| crystal | symmetry | system | functional | remark | result | measured |
|---|---|---|---|---|---|---|
| BaSm2PdO5 | P4/mbm | - | HSE06 hybrid DFT | 4f levels left out | calculated minimum direct energy gap 4.13 eV | - |
| BaPdSi3(001) | I4mm | terminated by half a layer of Ba over Si and, on the other side, terminated by half a layer of Ba over Pd | r2SCAN meta-GGA | - | average surface formation energy 0.92 J m-2; mean surface stress (fxx + fyy)/2 (tension positive) 0.5 N/m | - |
| GaAl3N4 | Pm | - | DFT-LDA | - | calculated minimum direct band gap 3.723 eV | GaAl3N4 (alloy, P63mc): band gap 5.2 eV (film, doped, 295 K, photoluminescence) |
| Li2CuP | P63/mmc | - | r2SCAN meta-GGA | - | Fermi-level density of states 0.089 per eV per atom | - |
| C28H29ClCuN3O4 | P1 | - | r²SCAN+rVV10 | - | E_hull 305 meV atom⁻¹; E_coh 4.82 eV per atom; mass density 1.58 g/cm^3 | - |
| WMn2Pt | P4/mmm | uniaxial strain ε = +1.6% along [110] | PET-OMat-S (machine-learned potential) | - | lowest zone-centre optic mode frequency (negative when imaginary) 102.8 cm-1 | - |
| AgBiCr2O8 | I-4 | Ag vacancy | r²SCAN with HSE06 band edges | further charges may be stable; By its imaginary polar vibration the perfect crystal would distort at 0 K, and these numbers are for the undistorted form | transition level (−/+) above Ev 0.52 eV; transition level (−/+) below Ec 2.02 eV | - |
| C16H10N4 | C2 | - | r²SCAN+rVV10 | - | elastic stiffness constant C11 31.4 GPa; elastic stiffness constant C12 10.0 GPa; elastic stiffness constant C13 9.9 GPa; elastic stiffness constant C22 16.7 GPa; elastic stiffness constant C23 10.8 GPa; elastic stiffness constant C33 29.2 GPa | - |
| Li2NpSnSe4 | P2/m | - | r2SCAN meta-GGA | - | first-neighbor distance r(Np–Se) 2.79 Å; first-neighbor distance r(Li–Se) 2.83 Å; first-neighbor distance r(Sn–Se) 2.95 Å | - |
| YTiPtPd | F-43m | - | DFT (PBEsol) | - | formation energy per atom -0.7 eV per atom | - |
| Ca4NiCo3 | Pmm2 | - | DFT-LDA | - | calculated energy band gap 0.0 eV | - |
| AgMoF6 | P-1 | - | r²SCAN+U | - | first-neighbor distance r(Mo–F) 1.88 Å; first-neighbor distance r(Ag–F) 2.38 Å | - |
| Mg2Pt4AlSi3 | P-4m2 | neutral Pt-on-Si antisite (8-fold site), 40-atom cell, from the pure elements | SCAN+rVV10 | doubtful: it includes the strain energy of another functional's geometry | ΔEf -1.1 eV | - |
| LiFeMo2O8 | P-1 | - | r²SCAN+U | - | TN 14 K; magnetic transition temperature from mean-field theory (MFT) 30 K; paramagnetic Curie temperature θp -36 K; width of the magnon spectrum 3.2 meV; maximum spin wave speed c_max 1.7 km s⁻¹; slowest magnon speed 0.51 km s⁻¹ | - |
| LaMn2C2 | Fddd | - | r2SCAN meta-GGA | - | bulk modulus K 116 GPa | - |
| Y8Pt3PTe4 | R-3m | - | r²SCAN+rVV10 | - | real permittivity ε′ at 633 nm 5.5; ε2 at 633 nm 3.0 | - |
| WFe2Zn | Fm-3m | - | r2SCAN meta-GGA | - | shear elastic modulus 101 GPa; Young's modulus (Y) 255 GPa; Poisson's coefficient ν 0.27; mass density 11.6 g/cm^3; bulk modulus 181 GPa; universal elastic anisotropy index 1.0 | - |
| BiInTeS2 | P21/m | F on S's site, site 2e at 0.9 0.25 0.57, in the growth that favours it most | r²SCAN+rVV10 with HSE06 band edges | - | defect formation energy of the +1 charge state for EF at the valence band edge -0.89 eV; defect formation energy of the -1 charge state for EF at the valence band edge 1.93 eV | - |
| I4/mcm Nb5Si3(110) on I-42m NiSi3P4(102) | - | - | r²SCAN+rVV10 | - | shortest nearest-neighbor distance across the interface 2.28 Å; interface dipole potential -0.966 eV | - |
| Ba3LaScS6 | R-3c | for T = 600 K | r²SCAN+rVV10 | - | median mean free path Λ of thermal energy carriers 18 nm; median group velocity of heat-carrying phonons 2.5 km s⁻¹; median lifetime of heat-carrying phonons 7.1 ps | - |
| ZrCu4Al2 | I4/mmm | - | r2SCAN meta-GGA | - | formation energy per atom -0.3 eV per atom | - |
| HfZr5C5 | C2/m | - | r2SCAN meta-GGA | - | shear elastic modulus 145 GPa; Young's modulus (Y) 352 GPa; Poisson's coefficient ν 0.21; mass density 7.41 g/cm^3; bulk modulus 204 GPa; universal elastic anisotropy index 0.04 | - |
| Ta4Nb | I4/m | - | PBEsol + spin-orbit coupling | - | superconducting Tc for a Coulomb pseudopotential of 0.10 11 K; superconducting Tc for a Coulomb pseudopotential of 0.16 7.2 K | - |
| MgZnGe2P4 | I-4 | - | DFT (PBEsol) | - | electron band mass 0.21 m_e | - |